compound & space group & case & lab value & theory & remark & mean atomic volume [Å3/atom] \\
\hline
Pt$_{12}$Cu$_{8}$Be & C2/m & - & - & DFT (r2SCAN) & - & 13.8 \\
Ni$_{6}$PtGa & P4/mmm & - & - & DFT-PBEsol & - & 11.4 \\
TiNbCu$_{4}$ & Immm & - & - & DFT (r2SCAN) & - & 13.2 \\
hcp Hf & P6$_{3}$/mmc & - & volume 22.38 Å³/atom (diffraction) & BEEF-vdW & - & 22.5 \\
B2 YRh & - & - & volume 19.77 Å³/atom (diffraction) & r2SCAN0 & - & 19.9 \\
LaZn$_{4}$Ga$_{2}$ & Cmmm & 5 GPa & - & hybrid DFT (HSE06) & - & 17.4 \\
Ca$_{2}$LaIr & Cmcm & - & - & r2SCAN+rVV10 & - & 31.0 \\
Zn$_{2}$AlTe$_{4}$ & P-42m & - & - & r2SCAN+rVV10 & - & 29.7 \\
K2WO4 & C2/m & - & volume 18.36 Å³/atom (diffraction) & PBE+U & - & 19.4 \\
VAu$_{5}$ & P2/m & - & - & SevenNet-l3i5 (machine-learned potential) & - & 17.5 \\
Y$_{4}$Hf$_{3}$N$_{8}$ & P4$_{1}$32 & - & - & hybrid DFT (HSE06) & - & 14.0 \\
ordered Ga$_{2}$Sb$_{0.5}$P$_{0.5}$Bi & I-4 & - & - & DFT (r2SCAN) & - & 27.8 \\
α-NaFeO2-type SrHfN2 & R-3m & - & - & rev-vdW-DF2 & - & 14.2 \\
pyrochlore Lu$_{2}$V$_{2}$O$_{7}$ & Fd-3m & AFM, alternating (001) planes & - & r2SCAN-L & - & 11.1 \\
Y$_{2}$Ir$_{3}$Ge$_{4}$ & Cmce & - & - & DFT (r2SCAN) & - & 17.4 \\
MoPd$_{12}$Zn$_{3}$ & P4/mmm & - & - & DFT (r2SCAN) & - & 14.6 \\
ordered Ge$_{0.5}$Si$_{2.5}$C & Amm2 & 3 GPa & - & DFT-PBEsol & - & 14.6 \\
FeTi$_{2}$Si$_{2}$ & P4/mbm & +1.5% (100) biaxial strain & - & DFT-PBEsol & - & 13.8 \\
Be$_{2}$PoTe & R3m & - & - & r2SCAN+rVV10 & - & 23.7 \\
YCo$_{2}$Si$_{2}$ & I4/mmm & 10 GPa & - & OFR2 & - & 13.5 \\
CO$_{2}$ phase III & - & 2 GPa & CO2 (Pa-3) at ambient pressure: volume 14.82 Å³/atom (150 K, diffraction) & r2SCAN+D3(BJ) & - & 12.2 \\
ordered In$_{0.5}$Al$_{0.5}$N & R3m & +0.8% (10-10) biaxial strain & - & DFT-PBEsol & - & 13.0 \\
KLiPuS$_{3}$ & Cmcm & - & - & DFT (r2SCAN) & - & 24.4 \\
ZrSe$_{3}$ & P2$_{1}$/m & +1.6% uniaxial deformation along [001] & unstrained ZrSe3 (P21/m): volume 23.74 Å³/atom (diffraction) & rev-vdW-DF2 & - & 24.1 \\
Ag2ZnSiSSe3 & Cm & - & - & r2SCANh & - & 23.1 \\
ZnTe & P63/mmc & started as NiAs type & ZnTe (F-43m): volume 28.08 Å³/atom (diffraction) & DFT-PBEsol & - & 22.7 \\
Ti$_{2}$SnSe$_{6}$ & P-3m1 & - & - & r2SCAN+D3(BJ) & - & 23.4 \\
Ca$_{2}$Cu$_{4}$Ga$_{3}$ & Cmce & - & - & DFT (r2SCAN) & - & 16.9 \\
LaPt$_{2}$ZnGa & I-4m2 & - & - & DFT (r2SCAN) & - & 19.7 \\
Rb$_{3}$TcN$_{3}$ & P2$_{1}$/c & - & - & DFT (r2SCAN) & - & 21.8 \\
Cr$_{4}$N & Cmmm & - & - & hybrid DFT (HSE06) & doubtful: it relaxed to a cell whose proportions differ from the given one's by over 8% & 10.2 \\
Y$_{2}$CS & P6$_{3}$/mmc & - & - & DFT (r2SCAN) & - & 19.2 \\